Calculated properties

| Compound | Symmetry | System | Functional | Result | experiment |
|---|---|---|---|---|---|
| rhombohedral Ca1 Hg1 O2 | R-3m, #166 | - | PBEsol | minimum optical phonon frequency ω_min at the Γ point (imaginary modes negative) 115.0 cm-1; average electronic part of the relative permittivity 4.277; lattice thermal conductivity (κ_xx + κ_yy + κ_zz)/3 at room temperature 15.45 W/m·K; phonon thermal conductivity κ_ph in the plane normal to c at room temperature 13.19 W/m·K; lattice thermal conductivity parallel to c (300 K) 19.97 W/m·K; directionally averaged lattice thermal conductivity at room temperature without isotope scattering 15.72 W/m·K | - |
| cubic Br6 Fe1 Mg2 | Fm-3m, #225 | - | LDA | near-Fermi-level density of states (DOS, window half-width ≈ 0.2 eV) 0.818 states/eV per atom; spin polarization around the Fermi energy -24.64 %; maximum local spin moment 3.248 μ_B | - |
| cubic Ru1 Ti1 | Pm-3m, #221 | on the lattice of RuAl | PBEsol | near-Fermi-level density of states (DOS, window half-width ≈ 0.2 eV) 0.261 states/eV per atom; average electron speed at the Fermi level 7.457 10⁵ m/s; isotropic shear modulus μ (Hill approximation) 139.1 GPa; VRH-averaged elastic modulus E 363.1 GPa; C11 557.9 GPa; C12 187.6 GPa | - |
| tetragonal Ag1 In1 Tm2 | P4/mmm, #123 | - | r2SCAN | ρ 9.73 g cm⁻³; E_compound − E_competing phases 5 meV/atom; D(E_F) 0.55 per eV per atom | - |
| trigonal Al2 Ga1 In3 N6 | P3m1, #156 | Al_In⁰ center (site 2 of 3), 36-atom cell, from the pure elements | PBEsol | defect formation enthalpy ΔH_f -3.24 eV | - |
| beta-cristobalite SiO2 | I-42d | - | PBEsol | B_0 21 GPa | SiO2 (rutile type, P42/mnm): bulk modulus = 313 GPa (single crystal, single-crystal XRD compression) |
| rhombohedral Br1 H1 Hg2 Sb2 | R3m, #160 | - | r2SCAN+rVV10 | total magnetic moment per atom 0.00 Bohr magnetons per atom | - |
| trigonal Ga2 Mg2 S1 Se4 | P-3m1, #164 | - | rev-vdW-DF2 | ρ 4.31 g cm⁻³; E_compound − E_competing phases 24 meV/atom | - |
| L12 NbRh3 | - | - | r2SCAN | ρ 11.54 g cm⁻³; E_compound − E_competing phases 7 meV/atom; cohesive energy (E_coh) 6.26 eV atom⁻¹; D(E_F) 0.50 per eV per atom | - |
| HgAu2SiTe4 | I222 | - | r2SCAN+rVV10 | total magnetic moment per atom 0.00 Bohr magnetons per atom | - |
| hexagonal C1 P1 U2 | P63/mmc, #194 | - | r2SCAN | maximum on-site magnetic moment 1.85 μ_B; magnetisation μ_0M 0.00 T; absolute DOS spin polarization at E_F 0.0 %; magnetic energy difference ΔE = E_other − E_FM (lowest-energy other order) -39 meV per magnetic atom | - |
| Al2O3: the α-Al2O3(0001) surface with 1 O and 3 H added, structure b981cb | - | - | PBEsol | energy referenced to the starting point -3.14 eV | - |